Simulation summary

[r²SCAN] orthorhombic CaNiSbH [Pnma, orthorhombic]: ΔHf = -0.6 eV atom⁻¹
[r²SCAN] hexagonal dysprosium aluminate [P6₃/mmc, hexagonal] (remark: 4f levels left out): calculated energy band gap = 4.3 eV
[GGA-PBE] KAg2NbS4 [I-42m], gap: own, wavelength: 589, thickness: 500: calculated blueshift of the optical absorption onset from the electronic band gap = 0.02 eV, calculated Kane energy EP of the lowest direct interband transition = 1.31 eV, spread in the absorption edge across light polarizations = 0.30 eV, optical absorption coefficient α at 589 nm = 15.27 per μm, photovoltaic efficiency limit for an absorber thickness of 500 nm = 29.7 %
[r2SCAN] CuGaO₂–CuAlO₂ alloy (25% CuAlO₂) doped with Mg to 10^20.46 cm⁻³, grown at 440 °C, anion share 0.65, copper share 1 and a hydrogen partial pressure of 10^−2 bar, with a post-growth anneal at 440 °C (remark: hydrogen from H2 or its compound with the anion, whichever gives it the lower chemical potential; an upper limit): compensating charge density (log10 of the value in cm⁻³) = 12
[r²SCAN] LiNbO3-type lithium tantalate(112̄0) (remark: perhaps lowered by a distortion): surface energy = 1.4 J/m2
[GGA-PBEsol] layered LiCoO2 [R-3m]: hole effective mass (harmonic mean over directions) = 3.769 m₀
[r2SCAN+rVV10 fit to orders] trigonal GaCrSe₃ [P3̄m1, trigonal]: magnon bandwidth from energy mapping = 130 meV, Weiss temperature θ from a fit to spin-configuration energies = 504 K
[PET-OMat-S (machine-learned potential)] rhombohedral TlAlSSe [R3m, rhombohedral]: wavenumber of the lowest-lying optical phonon at the Brillouin zone centre (negative if imaginary) = 37.94 cm^-1
[PBEsol+DMFT at 600 K] tetragonal BeMnF₄ [I4₁/a, tetragonal], double counting: following, kelvin: 600: smaller of the magnetic-ion shares of the valence and conduction band edge states in DMFT, taken as 0 when no gap exists or a wide band sets it = 0.0 %, DMFT average long-lived local moment per Mn atom = 4.9 Bohr magnetons
[r²SCAN] orthorhombic Y₂BiPa₃O₁₂ [Cmmm, orthorhombic]: net magnetic moment μ = 0.0 μB/atom
[GGA-PBEsol] cubic sodium hexafluoroantimonate(V) [Fm3̄m, cubic], -1.5% axial strain in the [111] direction (remark: doubtful): hole effective mass (harmonic mean over directions) = 5.128 m₀
[r²SCAN] alpha-bismuth tetratitanate: net magnetic moment μ = 0.0 μB/atom
[r2SCAN+U] tetragonal Cs₂CuFeO₄ [I4̄, tetragonal]: maximum on-site magnetic moment = 3.39 Bohr magnetons, Js = 0.24 T, Fermi-level spin polarization magnitude = 100 %, energy of the lowest non-ferromagnetic order relative to the ferromagnetic state = 73 meV per magnetic atom
[r2SCAN+rVV10, calibrated] rhombohedral RhSn₃PO₄ [R3, rhombohedral]: isomer shift δ(¹¹⁹Sn) = 2.67 mm/s
[r²SCAN] ThCr2Si2-type BaRh₂As₂: resistivity ρ at 300 K = 39 uOhm cm
[HSE] Bi2TeS2 [R3m]: calculated energy band gap = 1.2 eV
[rev-vdW-DF2] cesium silver indium chloride double perovskite [Fm3̄m, cubic]: average volume per atom = 29 Å3/atom; vs experiment: volume 28.68 Å³/atom (213 K, diffraction)
[Boltzmann equation in r2SCAN] NaReO4 [I41/a], temperature: 300: avg. lattice thermal conductivity (LTC) at 300 K with the r2SCAN meta-GGA = 0.92 W/(m K), 300 K lattice thermal conductivity (LTC) in the lowest-κ direction from r2SCAN Boltzmann transport calculations = 0.86 W/(m K), κL anisotropy (max/min) at 300 K from the r²SCAN phonon BTE = 1.10, fractional contribution of intermode tunnelling to κph at T = 300 K from the phonon Boltzmann equation in r2SCAN = 26 %
[GGA-PBEsol] cubic TaNbMo₂ [Fm3̄m, cubic], same cell size and shape as TaWMo₂: electron-phonon coupling strength λ = 0.259, electronic MFP λe (T = 300 K) = 17.37 nm
[r²SCAN] cubic SrEuMgWO₆ [F4̄3m, cubic]: average volume per atom = 12 Å3/atom
[r2SCAN+rVV10] monoclinic LiSr₂Cu₃Se₄ [P2₁/m, monoclinic]: average volume per atom = 20 Å3/atom
[r²SCAN] cubic Nb₆PtCu [Pm3̄, cubic]: solar absorptivity of a planar surface = 31 %, −ε′/ε″ (633 nm) = 0.25, power reflection coefficient at 633 nm = 65 %, light transmittance τv of a layer of thickness 10 nm under daylight illumination = 14 %
[r2SCAN+rVV10] monoclinic PbCu₂O₂ [C2/c, monoclinic]: calculated direct band gap = 0.93 eV; vs experiment: band gap 1.7 eV (powder, optical measurement)
[r2SCAN+rVV10] tetragonal TiTcRuSb [P4₂/mmc, tetragonal]: average volume per atom = 15 Å3/atom